Computed values

TaNbSi (P3m1) was studied in LDA, where its formation enthalpy equals -0.05 eV atom⁻¹.
MoGaB (Cmcm) was studied in r2SCAN, where its formation enthalpy equals -0.32 eV atom⁻¹.
Ba2PdTe (R-3m) was studied in r2SCAN+rVV10, where its formation enthalpy equals -1.21 eV atom⁻¹.
Within r2SCAN, PtNiSi4 (R-3m) is found to have a formation enthalpy of -0.35 eV atom⁻¹.
Within r2SCAN, Ag₃Pd₃O₈ (R3̄m) is found to have a formation enthalpy of -0.35 eV atom⁻¹.
TiTaW2 (P4mm) was studied in optB88-vdW, where its formation enthalpy equals -0.03 eV atom⁻¹.
Within r2SCAN, double perovskite Ca₂ScSbO₆ is found to have a formation enthalpy of -2.97 eV atom⁻¹.
LiBeN (P2₁/c) was studied in r2SCAN, where its formation enthalpy equals -0.95 eV atom⁻¹.
NaTl₂ScF₆ (Fm3̄m) was studied in r2SCAN+rVV10, where its formation enthalpy equals -3.14 eV atom⁻¹.
In experiments on SmFeO3 (Pnma), the formation enthalpy is -1355 kJ/mol (298.15 K, solid-state electrochemical cells and DSC). Within HSE06, SmFeO₃ (R3c) is found to have a formation enthalpy of -2.69 eV atom⁻¹.
Within r2SCAN, Ga₃Ni₂ (P3̄m1) (remark: doubtful: it includes the strain energy of another functional's geometry) is found to have a formation enthalpy of -0.44 eV atom⁻¹.
Within r2SCAN+U, KMnO₃ (P4mm) is found to have a formation enthalpy of -1.52 eV atom⁻¹.